Simulation summary

In the lab, Pt (Fm-3m) shows a volume of 15.09 Å³/atom (diffraction).
Task: estimate the r²SCAN+SOC result for Pt in Fm3̄m.
Answer: average volume per atom 15.3 Å^3/atom

Q: What does r²SCAN give for Ca₅Ga₆O₁₄ (calcium gallium oxide) in Cmc2₁?
A: The average volume per atom is 13.6 Å^3/atom.

When BaZrO3 (Pm-3m) is measured, the volume is 14.73 Å³/atom (diffraction).
Task: estimate the SevenNet-l3i5+D3(BJ) (machine-learned potential) result for cubic BaZrO₃ in Pm3̄m.
Answer: average volume per atom 15.2 Å^3/atom

Task: estimate the PBEsol result for CdSnAs₂ (cadmium tin arsenide) in Pmn2₁.
Answer: average volume per atom 28.3 Å^3/atom

In experiments on La4Ga6O15 (Ima2), the volume is 13.54 Å³/atom (293 K, diffraction).
Q: What does HSE06 give for La₄Ga₆O₁₅ (lanthanum gallium oxide) in Ima2?
A: The average volume per atom is 13.6 Å^3/atom.

Q: What does r²SCAN give for BeGa₂GeN₄ in I4̄2m?
A: The average volume per atom is 10.3 Å^3/atom.

Task: estimate the r²SCAN result for BaPd₂S₄ (barium palladium sulfide) in P2₁/m (-1.6% biaxial strain in the (001) plane).
Answer: average volume per atom 22.1 Å^3/atom

Q: What does r²SCAN+U give for CuCo2O3(OH) in P21/m?
A: The average volume per atom is 8.8 Å^3/atom.

Q: What does SevenNet-0 (machine-learned potential) give for the Co-Al compound Co₃Al in I4/mmm?
A: The average volume per atom is 11.3 Å^3/atom.

Q: What does HSE06 give for SrPb₂SiCl₂ in C2/m?
A: The average volume per atom is 33.2 Å^3/atom.

Task: estimate the PBEsol result for the Ba-Sn-Bi compound Ba₂SnBi₂ in Cmc2₁.
Answer: average volume per atom 38.5 Å^3/atom

Task: estimate the r²SCAN+rVV10 result for C16H15FO4 in P-1.
Answer: average volume per atom 8.8 Å^3/atom

Q: What does PBEsol give for the Rh-Co-Ni compound Rh₂Co₇Ni in P3m1 (at 20 GPa)?
A: The average volume per atom is 10.4 Å^3/atom.

Q: What does r²SCAN give for the Ni-Zn-Ga compound Ni₁₂Zn₃Ga in P4/mmm?
A: The average volume per atom is 11.0 Å^3/atom.

Task: estimate the HSE06 result for the Ni-Au-In compound NiAu₂In₄ in R3̄m.
Answer: average volume per atom 21.5 Å^3/atom

When unstrained MgSiO3 (Pbca) is measured, the volume is 10.41 Å³/atom (diffraction).
Task: estimate the MS1 result for HP-clinoenstatite MgSiO₃ (-0.75% biaxial strain in the (001) plane).
Answer: average volume per atom 10.1 Å^3/atom

Q: What does r²SCAN give for ilmenite-type MgSnO₃?
A: The average volume per atom is 11.3 Å^3/atom.

Q: What does MEAM (force field) give for the Pd-Cu compound Pd₂Cu₁₃ in P1̄ (-1.5% biaxial strain in the (001) plane)?
A: The average volume per atom is 11.8 Å^3/atom.

Task: estimate the LDA result for Zr₅Ge₄ (zirconium germanide) in P6₃/mcm.
Answer: average volume per atom 18.1 Å^3/atom

Task: estimate the B3LYP result for Ga3Al8BiP12 in P1.
Answer: average volume per atom 22.0 Å^3/atom

Q: What does PBEsol give for Al2Ga4As3Sb3 in P3m1?
A: The average volume per atom is 25.6 Å^3/atom.

Q: What does r²SCAN give for the Ba-Au-Ga compound BaAuGa in P6̄m2?
A: The average volume per atom is 28.3 Å^3/atom.

Q: What does r²SCAN give for Cu3VTe3Se in R3m?
A: The average volume per atom is 24.8 Å^3/atom.

Task: estimate the r²SCAN result for the Mg-Ta-Rh-Ir compound MgTaRhIr in I4̄m2.
Answer: average volume per atom 15.3 Å^3/atom

Q: What does r²SCAN give for HgMg₃Se₂Te₂ in R3m?
A: The average volume per atom is 30.4 Å^3/atom.

Task: estimate the r²SCAN result for Mg₃BeSe₂Te₂ in R3m.
Answer: average volume per atom 27.1 Å^3/atom

Task: estimate the rVV10 result for Ar in Pm3̄n (at 6 GPa).
Answer: average volume per atom 24.7 Å^3/atom

Task: estimate the vdW-DF-cx result for BaSrPdAg in Amm2 (+1% biaxial strain in the (001) plane).
Answer: average volume per atom 30.3 Å^3/atom

Q: What does r²SCAN+SOC give for Pb4Cd2Se5Te in P-3m1?
A: The average volume per atom is 28.0 Å^3/atom.

Q: What does PET-OMat-S (machine-learned potential) give for BaAgBr3 in C2/m?
A: The average volume per atom is 35.5 Å^3/atom.

Task: estimate the rVV10 result for Hg₂SnSiP₄ in C2.
Answer: average volume per atom 24.3 Å^3/atom

Measurements on TbScO3 (Pnma) find a volume of 12.39 Å³/atom (diffraction).
Q: What does revTPSS give for perovskite TbScO₃?
A: The average volume per atom is 12.3 Å^3/atom.